Simulation summary

## KSrPd4 (space group F-43m)
DFT (r2SCAN) results
field gradient Vzz (K): 0.00 ×10²¹ V/m²
field gradient Vzz (Sr): 0.00 ×10²¹ V/m²
field gradient Vzz (Pd): -9.11 ×10²¹ V/m²
field gradient's asymmetry (Pd): 0.00
quadrupole coupling size (Pd): 145 MHz
highest NQR line (Pd): 43.6 MHz

## tetragonal KAgCoBr$_4$ (space group I-4)
r²SCAN+U+rVV10 results
effective density of valence states at 300 K: 7.4e+19 per cm³
distance to the next valence band of its spin: 0.35 eV
distance to the valence top of the other spin: 0.03 eV

## BiIn2TaO8 (space group Cmmm)
DFT (r2SCAN) results
electrons per atom (filled shells, In 5p): 0.7
band centre from the valence band top (filled shells, In 5p): -3.29 eV
electrons per atom (filled shells, Ta 5d): 2.2
band centre from the valence band top (filled shells, Ta 5d): -3.62 eV
electrons per atom (filled shells, O 2p): 4.9
band centre from the valence band top (filled shells, O 2p): -2.26 eV

## baddeleyite-type TiO2 (space group P21/c)
DFT (r2SCAN) results
strongest Raman line: 239 cm-1
strongest Raman line percent of area: 20
strongest Raman line efficiency: 1200 ×10⁻⁹ per cm per sr
total Raman efficiency: 6300 ×10⁻⁹ per cm per sr
mean electronic permittivity: 6.89
observed: TiO2 (rutile, P42/mnm): electronic permittivity 7.3 (square of refractive index)

## cubic MgNbOsGa (space group F-43m)
DFT (r2SCAN) results
volume: 15.4 Å³ per atom

## orthorhombic HMnOCl (space group Cmc2$_1$)
PBEsol+DMFT results
largest lasting moment of a d shell in the paramagnet: 4.873 μB
largest instantaneous moment of a d shell: 4.885 μB

## NiAs2 on H-terminated diamond(001)
DFT (r2SCAN) results
interface energy: 1.14 J/m²

## monoclinic RaBi$_2$O$_4$ (space group C2/m)
r²SCAN+rVV10 results
mean electron mass: 0.51 electron masses

## trigonal Sn$_3$SSe$_5$ (space group P3m1), at 2 GPa
r²SCAN+D3(BJ) results
theoretical band gap: 0.81 eV
observed: Sn3SSe5 (alloy, P-3m1) at ambient pressure: optical gap 1.41 eV (300 K, piezoreflectance)

## triclinic RbLiN$_2$H$_4$S$_2$O$_6$ (space group P-1)
hybrid DFT (HSE06) results
theoretical band gap: 7.21 eV

## tetragonal BeAl$_2$SiN$_4$ (space group I-42m)
hybrid DFT (HSE06) results
theoretical band gap: 4.69 eV

## Mg4Zn3Ga4 (space group P2/m)
DFT (r2SCAN) results
bulk modulus: 57 GPa